First-principles data

Compound; Symmetry; System; Theory; Remark; Result; lab value
cesium gold sulfide (CsAu3S2); P-3m1, trigonal; -; HSE; -; "calculated E_g^dir 2.70 eV; calculated E_gap with SO coupling 2.40 eV"; -
GeCrTe3; R-3, rhombohedral; 2D slab, 2L; PBE+D3(BJ); -; energy of cleavage 0.45 J m⁻²; -
barium gallium aluminum silicide (Ba3Ga3Al2Si); P-6m2, hexagonal; -; r²SCAN; -; "crystallographic density D_x 4.48 g/cm^3; cohesive energy per atom 3.40 eV/atom; total DOS at the Fermi energy 0.57 per eV per atom"; -
Sr2VReO6; I4/mmm; -; r²SCAN; -; total magnetic moment per atom 0.00 Bohr magnetons per atom; -
CuScCl4; Cmcm; -; r²SCAN; -; "crystallographic density D_x 3.05 g/cm^3; cohesive energy per atom 3.96 eV/atom"; -
ZnCSe3; R-3c, rhombohedral; -; GGA-PBEsol; -; E_f 0.27 eV/atom; -
sodium lithium chromium fluoride (NaLi3Cr3F12); Pnnn, orthorhombic; -; r2SCAN+U; the magnetic order is undecided; "site magnetic moment (max.) 3.14 μB; saturation magnetization 0.56 T; energy change from FM to the most stable non-FM ordering 0.0 meV per magnetic atom"; -
yttrium rhodium germanide (YRh2Ge2); I4/mmm, tetragonal; (103) slab; r²SCAN; -; E_surf 1.33 J m⁻²; -
intermetallic GdPtZn2; I4/mmm, tetragonal; -; r²SCAN; -; "site magnetic moment (max.) 7.10 μB; saturation magnetization 0.00 T; magnitude of the spin polarisation of the Fermi-level density of states 0.0 %; energy change from FM to the most stable non-FM ordering -20 meV per magnetic atom"; -
RuOCl2; -; sheet, under -1% of biaxial strain in its plane; LDA+U; -; work function 5.88 eV; -
FeK2IO6; R-3m, rhombohedral; -; HSE; -; volume per atom 13.3 A^3/atom; -
CrCsICl2; I4/mcm, tetragonal; -; r²SCAN; -; E_f -1.52 eV/atom; -
Sr3As10P4; P21/c, monoclinic; -; r2SCAN+rVV10; -; volume per atom 25.3 A^3/atom; -
Sn2SrICl5; Ama2, orthorhombic; -; r2SCAN+rVV10; -; "crystallographic density D_x 4.11 g/cm^3; cohesive energy per atom 3.54 eV/atom"; -
ordered Ba0.875Sr0.125; Fm-3m, cubic; -; GGA-PBEsol; -; volume per atom 57.7 A^3/atom; -
intermetallic Fe3Pt; Fm-3m, cubic; -; GGA-PBE; -; "crystallographic density D_x 11.49 g/cm^3; energy above the lowest-energy combination of other phases 46 meV/atom; cohesive energy per atom 5.14 eV/atom; total DOS at the Fermi energy 0.68 per eV per atom"; -
Li2Si2O5; C2221; -; r²SCAN; -; "crystallographic density D_x 2.19 g/cm^3; cohesive energy per atom 5.71 eV/atom"; Li2Si2O5 (Cc): density 2.454 g/cm³
ordered TiTa0.5Nb0.5O4; C222, orthorhombic; -; GGA-PBE; -; total magnetic moment per atom 0.12 Bohr magnetons per atom; -
kotulskite (PdTe); P63/mmc; at 2 GPa; rev-vdW-DF2; -; min. optical phonon freq. at Γ (imag. as negative) 83.65 1/cm; -
L12 Al3Lu; -; -; DFT-LDA; -; volume per atom 17.4 A^3/atom; -
(001) ordered Ta0.6Nb0.4 surface; C2/m, monoclinic; slab thickness = 10.3 Å; MACE-MPA-0 (machine-learned potential); -; E_surf 2.26 J m⁻²; -
wurtzite CdS; P63mc; +1.5% biaxial strain in the (0001) plane; GGA-PBEsol; -; volume per atom 25.2 A^3/atom; unstrained CdS (P63mc): volume 25.12 Å³/atom (diffraction)
UPd2Cd2; I4/mmm; -; r²SCAN; -; "crystallographic density D_x 11.53 g/cm^3; energy above the lowest-energy combination of other phases 69 meV/atom; cohesive energy per atom 3.50 eV/atom; total DOS at the Fermi energy 0.64 per eV per atom"; -
zirconium aluminum boride (Zr5Al3B); P63/mcm, hexagonal; NSP calculation; r²SCAN; -; "crystallographic density D_x 5.34 g/cm^3; cohesive energy per atom 5.56 eV/atom; total DOS at the Fermi energy 0.697 per eV per atom"; -